Calculated properties

We ran DFT (LDA) on platinum (-1.6% axial strain in the [110] direction) and found that its cell volume per atom is 14.7 Å³/atom. Measurements on unstrained Pt (Fm-3m) find a volume of 15.08 Å³/atom (diffraction).
We ran DFT-r2SCAN on La₂Ni₂In (space group Cmmm) and found that its cell volume per atom is 23.1 Å³/atom.
We ran DFT-r2SCAN on RbNH₂SO₃ (space group Cm) and found that its cell volume per atom is 14.8 Å³/atom. Experimentally, RbNH2SO3 (Pbca) has a volume of 13.11 Å³/atom (298 K, diffraction).
When K₈OF₃ (space group R-3m) is calculated with r²SCAN+rVV10, the cell volume per atom is 31.8 Å³/atom.
When Ra₃Ho₄O₉ (space group R32) is calculated with DFT-r2SCAN, the cell volume per atom is 17.3 Å³/atom.
We ran DFT-PBEsol on K2Te (space group Fm-3m) and found that its cell volume per atom is 43.9 Å³/atom. When K2Te (Fm-3m) is measured, the volume is 46.50 Å³/atom (diffraction).
We ran DFT-r2SCAN on Cs₄BS₂I₃ (space group P-62m) and found that its cell volume per atom is 48.0 Å³/atom.
When AsHF₆ (space group Cm) is calculated with r²SCAN+D4, the cell volume per atom is 12.2 Å³/atom.
When LuTiO₃Cl (space group C2/m) is calculated with DFT-r2SCAN, the cell volume per atom is 14.5 Å³/atom.
When Rb2Ag2SiS4 (space group Fddd) is calculated with r²SCAN+rVV10, the cell volume per atom is 25.5 Å³/atom.
When Y₂Ni₂I (space group Cmcm) is calculated with r²SCAN+rVV10, the cell volume per atom is 22.8 Å³/atom.
When metallic silver (-0.75% biaxial strain parallel to (001)) is calculated with SCC-DFTB (tight binding) (remark: doubtful: the k-mesh, or the interpolation on it, may be too coarse), the cell volume per atom is 19.3 Å³/atom. Experiment gives unstrained Ag (Fm-3m) a volume of 17.05 Å³/atom (293 K, diffraction).